Calculated properties

r2SCAN run on Cs3Al2H9 in P63/mmc finished: Al–H nearest-neighbor distance = 1.68 Å, Cs–H nearest-neighbor distance = 3.02 Å
r2SCAN run on NpZr3N6 in R-3 finished: magnitude of the Np spin magnetic moment with spin-orbit coupling = 0.99 μB
r2SCAN shifted to the HSE06 gap run on Ba2AgO3 in Immm finished: high-frequency dielectric constant ε∞ = 17.9, long-wavelength refractive-index anisotropy = 4.669, birefringence (λ = 589 nm) = 2.294, direct absorption edge (α = 1 μm⁻¹) = 1.31 eV, computed absorption edge offset above Eg = 0.06 eV
r2SCAN run on Zr2NiAl3 in P6_3/mmc finished: 4d-projected electron count per Zr site in the occupied bands = 3.1, DOS-weighted average of E − EF over occupied Zr 4d states = -1.72 eV, 3d-projected electron count per Ni site in the occupied bands = 8.8, DOS-weighted average of E − EF over occupied Ni 3d states = -1.99 eV, 3p-projected electron count per Al site in the occupied bands = 2.4, DOS-weighted average of E − EF over occupied Al 3p states = -3.21 eV
r2SCAN run on LaNi2SnGe in P4/nmm finished: optical absorption per unit volume of a small spherical particle in water between 400 and 700 nm = 19 μm²/μm³, optical absorption per unit volume of a small spherical particle in water between 700 and 1350 nm = 7.9 μm²/μm³
HSE06+SOC run on rock-salt YBi finished: intrinsic thermopower at room temperature = -7 μV K⁻¹, intrinsic thermopower at 600 K = -13 μV K⁻¹, intrinsic thermopower at 900 K = -19 μV K⁻¹
r2SCAN+rVV10 run on C8H24F6N7NiP in P-1 finished: bandgap pressure coefficient αP = -13.1 meV/GPa, computed dE_g/d ln V = 0.22 eV, computed derivative of the smallest direct gap with respect to ln V = 0.15 eV, bulk modulus = 16.4 GPa
r2SCAN run on Mo3Ni2Pt4 in C2/m finished: R(450 nm) = 64 %, R(550 nm) = 65 %, R(633 nm) = 64 %, R(650 nm) = 64 %
r2SCAN run on Zr4O in Pm-3m finished: volume = 18.8 Å^3/atom
r2SCAN run on Sc6GeAs2Te3 in C2/m finished: Sc–Ge nearest-neighbor distance = 2.69 Å, Sc–As nearest-neighbor distance = 2.71 Å, Sc–Te nearest-neighbor distance = 2.98 Å
r2SCAN run on SrLa2S2F4 in I4/mmm, at a temperature of 300 K finished: phonon frequency below which 50% of the heat is carried for a grain size of 100 nm = 75 cm-1, phonon frequency below which 90% of the heat is carried for a grain size of 100 nm = 178 cm-1
optPBE-vdW run on Sr2PtPd3Al4 in P-4m2 finished: electronic DOS in a window of about ±0.4 eV centered on the Fermi energy = 0.497 states/eV per atom
r2SCAN run on Sc5Pt4Ge6 in Immm finished: middle principal plasma frequency normalised by the highest = 0.71, planar-surface αs = 51 %, visible light transmittance of a film 200 nm thick = 0.00 %, −ε′/ε″ (555 nm) = 0.00, reflectance R at λ = 555 nm = 49 %, polarised reflectance contrast ΔR at 555 nm = 11 points
r2SCAN run on Cu2Au5Zn in I4/mmm finished: orbital-resolved DOS at EF for Cu 3d (eV⁻¹ per Cu atom) = 0.092, orbital-resolved DOS at EF for Au 5d (eV⁻¹ per Au atom) = 0.096, orbital-resolved DOS at EF for Zn 3d (eV⁻¹ per Zn atom) = 0.004
r2SCAN run on HfNi9Si2 in P4/mmm finished: principal EFG component Vzz at the Hf site = 4.87 ×10²¹ V/m², ηQ(Hf) = 0.00, magnitude of the Hf quadrupole coupling constant = 397 MHz, highest pure quadrupole resonance frequency of hafnium = 85.1 MHz, principal EFG component Vzz at the Si site = 0.03 ×10²¹ V/m²
r2SCAN run on chalcopyrite MgSiP2 finished: volume = 20.9 Å^3/atom [experiment: volume 20.65 Å³/atom (diffraction)]